{"compound": "Na3Th2PaTe6", "space_group": "C2/m", "method": "r2SCAN+rVV10", "formation enthalpy [eV per atom]": -1.22}
{"compound": "Au3Ag", "space_group": "Cmmm", "system": "Cu substituting for Ag, 1 in 8", "method": "SevenNet-0 (machine-learned potential)", "substitution energy [eV]": 0.22}
{"compound": "NiCu2AgAuAl2", "space_group": "P4/nmm", "system": "(001) slab, spin polarization neglected", "method": "r²SCAN", "E_vac − EF [eV]": 4.14}
{"compound": "CdBrCl", "space_group": "P3m1", "method": "HSE", "calculated VBM–CBM gap [eV]": 4.20}
{"compound": "VCo4Ge2", "space_group": "R-3m", "method": "r²SCAN", "unsigned quadrupole coupling constant (QCC) of Ge [MHz]": 3.87, "highest Ge NQR frequency [MHz]": 0.645}
{"compound": "Sc3ZrNi4", "space_group": "R-3m", "method": "r²SCAN", "reflectance dip wavelength [nm]": 610, "dip reflectance [%]": 36}
{"compound": "Mn2CoGa", "space_group": "Cmcm", "experimental value": "Mn2CoGa (F-43m): net moment 0.512 μB/atom (at 2 K, by magnetometry, on a single crystal)", "method": "r²SCAN", "magnetic moment [μB/atom]": 2.12}
{"compound": "BaMnP2O7", "space_group": "P-1", "method": "r2SCAN+U", "magnetic moment [μB/atom]": 0.00}